* SrAl$_4$O$_7$ [#15], uniaxially strained by +2% along [010]: SevenNet-0 (machine-learned potential) atomic volume 13.6 A^3/atom [experiment: unstrained SrAl4O7 (C2/c): volume 13.03 Å³/atom (diffraction)]
* PdNi$_2$In [#123]: DFT-PBEsol atomic volume 13.6 A^3/atom
* BaN2 [C2/c]: DFT-PBEsol atomic volume 17.8 A^3/atom [experiment: volume 18.37 Å³/atom (295 K, diffraction)]
* Sr$_2$CaPd [#62]: DFT (r2SCAN) atomic volume 36.8 A^3/atom
* CaV$_2$O$_6$ [#12]: DFT (r2SCAN) atomic volume 14.2 A^3/atom
* CaAu$_2$Sn$_7$ [#139], uniaxially strained by +2.25% along [001]: SevenNet-l3i5 (machine-learned potential) atomic volume 26.9 A^3/atom
* Sn$_5$SSe$_2$Te$_2$ [#166]: PET-OMat-S (machine-learned potential) atomic volume 29.1 A^3/atom
* Rb$_2$TlTcI$_8$ [#10]: r²SCAN+rVV10 atomic volume 42.3 A^3/atom
* Cu2SiS3 [Fdd2]: DFT (r2SCAN) atomic volume 17.4 A^3/atom
* GaB4P4Sb [Imm2]: vdW-DF3-opt2 atomic volume 14.5 A^3/atom
* BiScSe3 [P21/m]: r²SCAN+rVV10 atomic volume 27.4 A^3/atom
* cubic Laves phase HfZn$_2$: optB88-vdW atomic volume 16.3 A^3/atom [experiment: volume 16.34 Å³/atom (diffraction)]